DFT results

As measured, RuO2 (P42/mnm) has a Sommerfeld coefficient of 5.13 mJ/(mol K²) (from 1.1 to 10 K, from the heat capacity, on a single crystal) and a band gap of 0 eV (a metal, no gap). Calculations on rutile-type RuO2 with PBEsol+DMFT at 600 K, paramagnetic yield a ratio of the DMFT effective mass to the band mass of 1.7, a DMFT Sommerfeld coefficient per mole of formula units of 14.6 mJ/(mol K²), a largest unscreened (instantaneous) local moment along one axis within DMFT of 1.68 Bohr magnetons, a largest long-lived local moment of the paramagnet along a single axis from dynamical mean-field theory of 0.7 Bohr magnetons and a DMFT bandgap Eg in the PM phase of 0.0 eV.
When LiTi2O4 (Fd-3m) is measured, the Sommerfeld coefficient is 19.18 mJ/(mol K²) (from 8 to 20 K, from the heat capacity, on a polycrystal). Calculations on LiTi2O4 spinel with PBEsol+DMFT at 600 K, paramagnetic yield a ratio of the DMFT effective mass to the band mass of 1.5, a DMFT Sommerfeld coefficient per mole of formula units of 13.1 mJ/(mol K²), a largest unscreened (instantaneous) local moment along one axis within DMFT of 1.25 Bohr magnetons, a largest long-lived local moment of the paramagnet along a single axis from dynamical mean-field theory of 0.2 Bohr magnetons and a DMFT bandgap Eg in the PM phase of 0.0 eV.